{"formula": "YScAgGa", "sg": "F-43m, No. 216", "xc": "r²SCAN", "E_above_hull [meV atom⁻¹]": 50, "E_coh [eV/atom]": 3.95, "DOS at the Fermi level [per eV per atom]": 0.58, "bare electronic specific heat coefficient γ [mJ/(mol K²)]": 5.44, "density [g/cm3]": 6.03}
{"formula": "Cr2TaO6", "sg": "P-31m, No. 162", "xc": "r2SCAN+U", "E_above_hull [meV atom⁻¹]": 50, "DOS at the Fermi level [per eV per atom]": 0.50, "bare electronic specific heat coefficient γ [mJ/(mol K²)]": 10.62, "density [g/cm3]": 6.95, "formation energy with SOC [eV/atom]": -2.557}
{"formula": "HfNiBi", "sg": "F-43m, No. 216", "case": "biaxial ε_∥ = -3%, (110) plane", "xc": "PBEsol+DMFT", "Sommerfeld coefficient γ [mJ/(mol K²)]": 3.879}
{"formula": "wurtzite-stannite Cu2HgGeS4", "sg": "Pmn21", "xc": "r²SCAN", "S_vib at 50 K [J/(mol K)]": 42.4, "S_vib at 100 K [J/(mol K)]": 101.6, "S_vib at 200 K [J/(mol K)]": 199.2, "S_vib at 298 K [J/(mol K)]": 268.8, "S_vib at 600 K [J/(mol K)]": 401.6, "S_vib at 1000 K [J/(mol K)]": 502.4}
{"formula": "Sc2ZrPd", "sg": "P4/mmm", "case": "-1% biaxial strain in the (001) plane", "xc": "PBEsol+DMFT", "Sommerfeld coefficient γ [mJ/(mol K²)]": 12.480}
{"formula": "La2HfPt4Si3", "sg": "P-4m2, No. 115", "xc": "r²SCAN", "E_above_hull [meV atom⁻¹]": 67, "E_coh [eV/atom]": 6.24, "DOS at the Fermi level [per eV per atom]": 0.55, "bare electronic specific heat coefficient γ [mJ/(mol K²)]": 13.0, "density [g/cm3]": 11.36, "formation energy with SOC [eV/atom]": -1.142}
{"formula": "Zr2VAl3", "sg": "R-3m", "case": "+2.4% uniaxial strain along [0001]", "xc": "PBEsol+DMFT", "Sommerfeld coefficient γ [mJ/(mol K²)]": 27.606}
{"formula": "NiAlAs", "sg": "F-43m", "case": "on the lattice of NiAlP", "xc": "PBEsol+DMFT", "Sommerfeld coefficient γ [mJ/(mol K²)]": 1.356}
{"formula": "La3Pt2Cu2Si4", "sg": "Immm, No. 71", "xc": "r²SCAN", "E_above_hull [meV atom⁻¹]": 87, "E_coh [eV/atom]": 5.38, "DOS at the Fermi level [per eV per atom]": 0.64, "bare electronic specific heat coefficient γ [mJ/(mol K²)]": 16.6, "density [g/cm3]": 7.93, "formation energy with SOC [eV/atom]": -0.867}
{"formula": "Sr2PdAlGa2", "sg": "P-6m2, No. 187", "xc": "PBEsol+DMFT", "Sommerfeld coefficient γ [mJ/(mol K²)]": 8.208}
{"formula": "V3CAs", "sg": "Cmcm, No. 63", "xc": "r2SCAN+DMFT at 600 K with a fixed double counting", "percentage of magnetic-ion-derived states at the poorer edge of the DMFT gap E_g, reported as 0 if E_g is zero or set by a wide band [%]": 0.00, "electronic heat capacity coefficient by DMFT [mJ/(mol K²)]": 9.90}
{"formula": "SrNiSb", "sg": "P6_3/mmc, No. 194", "xc": "r2SCAN+rVV10", "E_above_hull [meV atom⁻¹]": 71, "E_coh [eV/atom]": 3.93, "DOS at the Fermi level [per eV per atom]": 0.71, "bare electronic specific heat coefficient γ [mJ/(mol K²)]": 5.04, "density [g/cm3]": 5.95, "formation energy with SOC [eV/atom]": -0.717}
{"formula": "Y5RuSb2", "sg": "Pnma", "xc": "r2SCAN+rVV10", "E_above_hull [meV atom⁻¹]": 0.0, "E_coh [eV/atom]": 5.14, "DOS at the Fermi level [per eV per atom]": 0.73, "bare electronic specific heat coefficient γ [mJ/(mol K²)]": 13.76, "density [g/cm3]": 6.15, "formation energy with SOC [eV/atom]": -0.888}
{"formula": "Mg4Sc3S8", "sg": "C2/m, No. 12", "xc": "r²SCAN", "E_above_hull [meV atom⁻¹]": 61, "E_coh [eV/atom]": 4.71, "DOS at the Fermi level [per eV per atom]": 0.19, "bare electronic specific heat coefficient γ [mJ/(mol K²)]": 6.8, "density [g/cm3]": 2.89}
{"formula": "MgSnO3", "sg": "R3c", "xc": "r²SCAN", "S_vib at 50 K [J/(mol K)]": 2.5, "S_vib at 100 K [J/(mol K)]": 14.0, "S_vib at 200 K [J/(mol K)]": 47.5, "S_vib at 298 K [J/(mol K)]": 80.5, "S_vib at 600 K [J/(mol K)]": 154.0, "S_vib at 1000 K [J/(mol K)]": 214.5}
{"formula": "cristobalite-type BPO4", "sg": "I-4", "case": "at 8 GPa", "xc": "GGA-PBEsol", "minimum optical phonon frequency ω_min at the Γ point (imaginary modes negative) [cm⁻¹]": 269.5, "average linear thermal expansion coefficient at 300 K [10⁻⁶/K]": 5.814, "Grüneisen coefficient at a temperature of 300 K": 0.609, "isobaric heat capacity at 300 K [J/(mol K)]": 76.80, "absolute entropy at 298.15 K [J/(mol K)]": 59.016, "expt.": "BPO4 (I-4) at ambient pressure: linear thermal expansion coefficient = 9.4 10⁻⁶/K (powder, 298 to 1173 K, high-temperature X-ray diffraction)"}
{"formula": "Tl3RhO3", "sg": "P2_1/m, No. 11", "xc": "r2SCAN+rVV10", "E_above_hull [meV atom⁻¹]": 0.0, "E_coh [eV/atom]": 3.84, "DOS at the Fermi level [per eV per atom]": 0.05, "bare electronic specific heat coefficient γ [mJ/(mol K²)]": 0.84, "density [g/cm3]": 10.24, "formation energy with SOC [eV/atom]": -0.732}
{"formula": "Sr2Pd3Bi3", "sg": "Immm, No. 71", "xc": "r2SCAN+rVV10", "E_above_hull [meV atom⁻¹]": 50, "E_coh [eV/atom]": 3.77, "DOS at the Fermi level [per eV per atom]": 0.30, "bare electronic specific heat coefficient γ [mJ/(mol K²)]": 5.68, "density [g/cm3]": 8.74, "formation energy with SOC [eV/atom]": -0.625}
{"formula": "barium tetrafluorobromate (BaBr2F8)", "sg": "I-4, No. 82", "xc": "r²SCAN", "constant-volume heat capacity (Cv, 50 K) [J/(mol K)]": 86, "constant-volume heat capacity (Cv, 100 K) [J/(mol K)]": 150, "constant-volume heat capacity (Cv, 200 K) [J/(mol K)]": 214, "constant-volume heat capacity (Cv, 298 K) [J/(mol K)]": 241, "constant-volume heat capacity (Cv, 600 K) [J/(mol K)]": 265, "constant-volume heat capacity (Cv, 1000 K) [J/(mol K)]": 271}
{"formula": "Sr3Cu3Si", "sg": "C2/m, No. 12", "xc": "r²SCAN", "E_above_hull [meV atom⁻¹]": 72, "E_coh [eV/atom]": 3.27, "DOS at the Fermi level [per eV per atom]": 0.46, "bare electronic specific heat coefficient γ [mJ/(mol K²)]": 7.63, "density [g/cm3]": 4.47}
{"formula": "Co2GeS4", "sg": "I-42m, No. 121", "xc": "PBEsol+DMFT", "remark": "doubtful: the run may have ended in a false, metastable or unconverged electronic or spin state", "Sommerfeld coefficient γ [mJ/(mol K²)]": 35.714}
{"formula": "TaAu2", "sg": "I4/mmm, No. 139", "xc": "r²SCAN", "E_above_hull [meV atom⁻¹]": 13, "E_coh [eV/atom]": 5.02, "DOS at the Fermi level [per eV per atom]": 0.53, "bare electronic specific heat coefficient γ [mJ/(mol K²)]": 3.78, "density [g/cm3]": 18.28, "formation energy with SOC [eV/atom]": -0.109}
{"formula": "YScGaAl", "sg": "F-43m", "xc": "r²SCAN", "E_above_hull [meV atom⁻¹]": 127, "E_coh [eV/atom]": 4.15, "DOS at the Fermi level [per eV per atom]": 0.41, "bare electronic specific heat coefficient γ [mJ/(mol K²)]": 3.88, "density [g/cm3]": 4.55}
{"formula": "Tl2AgMnBr6", "sg": "R-3, No. 148", "xc": "r2SCAN+U+rVV10", "E_above_hull [meV atom⁻¹]": 34, "DOS at the Fermi level [per eV per atom]": 0.14, "bare electronic specific heat coefficient γ [mJ/(mol K²)]": 3.4, "density [g/cm3]": 6.04, "formation energy with SOC [eV/atom]": -0.812}